First-principles data

Crystal & Space group & System & Theory & Volume [Å³ per atom] & experiment \\
\hline
cubic copper silver iodide (CuAg3I4) & P-43m, No. 215 & - & PET-OMAD-S (machine-learned potential) & 31.8 & - \\
orthorhombic neodymium nickel germanide (Nd2NiGe3) & Imm2, No. 44 & - & r2SCAN & 21.2 & - \\
rhombohedral lithium silver gold telluride (Li3Ag9Au4Te8) & R3, No. 146 & - & r2SCAN+rVV10 & 23.0 & - \\
monoclinic Pt4SbTe3 & Pm, No. 6 & - & r2SCAN+rVV10 & 22.7 & - \\
delta-AuSn & - & - & PBE+D3(BJ) & 23.1 & volume = 22.35 Å³/atom (diffraction) \\
rhombohedral Li4PdHg2Cd intermetallic & R3m, No. 160 & - & r2SCAN & 16.8 & - \\
cubic titanium vanadium fluoride (TiVF6) & Fm-3m, No. 225 & - & r2SCANh & 14.8 & - \\
Zr2TaN3 & P-3m1 & - & WC & 11.4 & - \\
Y2Sc3O7 & C2/m & - & PBE & 12.1 & - \\
monoclinic cesium thallium iodide (CsTl4I5) & C2/m, No. 12 & - & PBE & 45.8 & - \\
rhombohedral rubidium tin fluoride (RbSnF3) & R3m, No. 160 & - & r2SCAN & 26.0 & RbSnF3 (P21/c): volume = 20.64 Å³/atom (296 K, diffraction) \\
tetragonal double perovskite Sr2GaSbO6 & - & - & HSE06 & 12.2 & - \\
orthorhombic P2O5 & Fdd2, No. 43 & - & r2SCAN+rVV10 & 12.3 & volume = 12.45 Å³/atom (diffraction) \\
rhombohedral thallium silver oxide (TlAgO2) & R-3m, No. 166 & - & r2SCAN+rVV10 & 16.0 & - \\
CsCl-type YMg & - & - & r2SCAN & 27.8 & volume = 27.37 Å³/atom (diffraction) \\
cubic BAs & F-43m & -2.25% uniaxial strain along [110] & PBEsol & 13.4 & unstrained BAs (F-43m): volume = 13.63 Å³/atom (diffraction) \\
trigonal Pt2Al3 intermetallic & P-3m1, No. 164 & at p = 20 GPa & r2SCAN & 14.5 & - \\
trigonal calcium cadmium arsenide (CaCd2As2) & P-3m1, No. 164 & - & PET-MAD-S 1.6+D3(BJ) (machine-learned potential) & 23.6 & volume = 23.99 Å³/atom (diffraction) \\
alpha-Ga & - & ε_[100] = -0.5%, uniaxial & PBEsol & 19.1 & unstrained Ga (Cmce): volume = 19.59 Å³/atom (diffraction) \\
tetragonal ordered Mg0.5Hg0.5S & P-4m2, No. 115 & - & PBE+D3 & 24.3 & - \\
cubic potassium thorium tungsten oxide (K2ThWO6) & Fm-3m, No. 225 & - & r2SCAN & 15.1 & - \\
Sr3CaSiI4 & C2/m & - & r2SCAN+rVV10 & 39.8 & - \\
MgTe & F-43m & - & PBE+D3(BJ) & 32.9 & MgTe (P63mc): volume = 32.42 Å³/atom (diffraction) \\
ZrZn & Pm-3m & - & PBE & 18.6 & volume = 18.56 Å³/atom (diffraction) \\
Gd2Ti2O7 & Fd-3m & - & r2SCAN+U & 12.0 & - \\
rhombohedral scandium zirconium sulfide (ScZrS2) & R-3m, No. 166 & - & r2SCAN & 17.7 & - \\
CuAl2-type Zr2Rh & - & - & r2SCAN & 19.9 & - \\
triclinic barium beryllium aluminum iodide (BaBeAlI7) & P1, No. 1 & - & r2SCAN+rVV10 & 41.8 & - \\
bcc Ta & - & (001) biaxial strain, ε = +1% & optB88-vdW & 18.3 & unstrained Ta (Im-3m): volume = 18.06 Å³/atom (diffraction) \\
B1 TiC & - & at p = 12 GPa & MS2 & 9.7 & TiC (Fm-3m) at ambient pressure: volume = 10.13 Å³/atom (diffraction) \\
tetragonal La6AlSn intermetallic & P4/mmm, No. 123 & - & PBEsol & 29.7 & - \\
hexagonal tantalum vanadium tin germanide (TaV6Sn2Ge4) & P6/mmm, No. 191 & - & r2SCAN & 15.9 & - \\